First-principles data

At the PBEsol+DMFT at 600 K with a fixed double counting, paramagnetic level, rhombohedral Zr₈CrCo₁₅ (space group R3̄m) (double counting: fixed, bands: pbesol, kelvin: 600) shows a paramagnet's gap by DMFT of 0.0 eV, a mass enhancement by DMFT of 1.47, an electronic heat capacity coefficient γ by DMFT, per formula unit of 104.7 mJ/(mol K²), a lasting local moment by DMFT of 0.96 μB and an instantaneous local moment by DMFT of 2.31 μB.

At the r2SCAN level, tetragonal SrPt₂Cd₄ (space group P4₂/mnm) shows a volume of 21.9 Å³ per atom. When it is measured, the volume is 21.71 Å³/atom (293 K, diffraction).

At the r2SCAN+rVV10 level, cubic SrZrO₃(110) on an orthorhombic Pb₃O₄(100) substrate shows a work of separation of 1.29 J/m², a shortest distance across of 2.11 Å and an interface dipole of -0.31 eV.

According to r2SCAN+U and HSE06, rhombohedral BaNi(SeO₄)₂ (space group R3̄) has a strongest infrared line of 849 cm-1, a strongest infrared line's intensity of 1971 km/mol, a total infrared intensity of 4994 km/mol and a highest polar longitudinal frequency of 910 cm-1.

According to r2SCAN, Pm2O2(CO3) (space group Cmcm) has an electron mass (along a) of 0.76 m_e, an electron mass (along b) of 0.80 m_e and an electron mass (along c) of 2.5 m_e.

According to r2SCAN, monoclinic FeCo₂Pt₈ (space group C2/m) has a plasma frequency of 3.76 eV, a rms Fermi velocity of 3.14 ×10⁵ m/s, a resistivity times mean free path of 13.2 ×10⁻¹⁶ Ω m², a lowest plasma frequency of 3.44 eV, a highest plasma frequency of 3.96 eV and a resistivity times mean free path along best axis of 11.2 ×10⁻¹⁶ Ω m².

According to LDA, orthorhombic Rb₂K₃NaO₂Te (space group Pmm2) has a calculated band gap of 0.63 eV.

According to r2SCAN, tetragonal TiPt₆In (space group P4/mmm) has a states at the Fermi level of 0.53 per eV per atom.

According to HSE06+SOC, electrons as charge carriers in tetragonal Ag₂CuAsS₄ (space group I4̄) has a Seebeck coefficient at 600 K (doping 1e+18 per cm³) of -394 μV/K, a Seebeck coefficient at 600 K (doping 1e+19 per cm³) of -214 μV/K, a Seebeck coefficient at 600 K (doping 1e+20 per cm³) of -124 μV/K and a Seebeck coefficient at 600 K (doping 1e+21 per cm³) of -72 μV/K.

At the HSE06 level, takedaite (Ca₃(BO₃)₂) shows an electronic permittivity of 2.90, a refractive index of 1.70, a birefringence of 0.108, a reflectance below the gap of 0.068 and an electronic polarisability of 11.7 Å³ per formula unit.

According to r2SCAN, Co5RhGa6 (space group Cmmm) has a nearest neighbours (Co–Ga) of 2.45 Å and a nearest neighbours (Rh–Ga) of 2.53 Å.

At the HSE06+SOC level, p-type carriers in trigonal BaBPO₅ (space group P3₂21) shows a Seebeck coefficient at 300 K (doping 1e+18 per cm³) of 609 μV/K, a Seebeck coefficient at 300 K (doping 1e+19 per cm³) of 412 μV/K, a Seebeck coefficient at 300 K (doping 1e+20 per cm³) of 225 μV/K and a Seebeck coefficient at 300 K (doping 1e+21 per cm³) of 78 μV/K.

At the r2SCAN with HSE06 band edges level, a Pb-on-Ga substitution (Pb_Ga) in β-Ga₂O₃ (4i site at (0.34, 0, 0.19)) shows a zero phonon line (hole capture at charge 0) of 3.31 eV, a relaxation energy (hole capture at charge 0) of 1.18 eV, a mean phonon energy (hole capture at charge 0) of 61 meV, a lower bound on the Huang Rhys factor (hole capture at charge 0) of 19.2 and an emission peak if radiative (hole capture at charge 0) of 2.13 eV.

According to r2SCAN+rVV10, Pnnm InS(100) on Cmcm Ta3N5(001) has a work of separation of 0.40 J/m², a shortest distance across of 2.61 Å and an interface dipole of 0.38 eV.

At the r2SCAN level, CaPtSi3 (space group I4mm) (remark: In frozen waves, with the same functional and other k-points, the mode nearest to the one at 259 cm⁻¹ lies at 270, so that frequency is doubtful) shows a highest mode slope of 6.2 cm-1/GPa, a highest mode Gruneisen parameter of 1.72, a least Gruneisen parameter of modes from 50 cm-1 of 0.7 and a bulk modulus of 111 GPa.

At the r2SCAN level, the neutral Ra vacancy (V_Ra) in cubic RaHfO₃ (space group Pm3̄m) (periodic cell with 35 atoms) shows a mean outward shift of the defect site's first shell of neighbours of 0.072 Å and a largest shift of a host atom of 0.077 Å.

At the r2SCAN+rVV10 level, cubic SrTe(100) on a rhombohedral KNdTe₂(101̄4) substrate shows a work of separation of 0.797 J/m², a shortest distance across of 3.25 Å and an interface dipole of -0.220 eV.

At the r2SCAN+rVV10 with HSE06 band edges level, a Mo self-interstitial (Moᵢ) in α-HfMo₂O₈ shows a transition level above valence band (+6/+5) of 0.92 eV, a transition level below conduction band (+6/+5) of 3.75 eV, a transition level above valence band (+5/+4) of 1.48 eV, a transition level below conduction band (+5/+4) of 3.19 eV, a transition level above valence band (+4/+3) of 1.99 eV and a transition level below conduction band (+4/+3) of 2.67 eV.

At the r2SCAN+SOC level, tetragonal FePd₂Au (space group P4/mmm) shows a magnetic anisotropy constant of 0.76 MJ/m³ and a magnetic anisotropy energy of 0.29 meV per magnetic atom.

According to r2SCAN+U+rVV10, NaTl2TiI6 (space group P1) has an energy above hull of 42 meV/atom, a density of 5.39 g/cm³ and a formation energy with spin-orbit coupling of -0.871 eV/atom.

According to HSE06+D3, C4H5N3O2 (space group P1) (+3% uniaxial strain along [100]) has a volume of 9.6 Å³ per atom. In experiments on unstrained C4H5N3O2 (P1), the volume is 9.69 Å³/atom (105 K, diffraction).

At the LAK level, millerite (NiS) (space group R3m) (remark: in its own antiferromagnetic order) shows a magnetic moment of 0.00 μB per atom.

According to r2SCAN+rVV10, trigonal ZrTe₂(0001) on a tetragonal YPO₄(100) substrate (remark: this method failed a lab check: work of separation) has a work of separation of 0.31 J/m².

According to r2SCAN+SOC, electrons as charge carriers in orthorhombic PbCl₂ has a Seebeck coefficient at 900 K (doping 1e+18 per cm³) of -804 μV/K, a Seebeck coefficient at 900 K (doping 1e+19 per cm³) of -606 μV/K, a Seebeck coefficient at 900 K (doping 1e+20 per cm³) of -407 μV/K and a Seebeck coefficient at 900 K (doping 1e+21 per cm³) of -211 μV/K.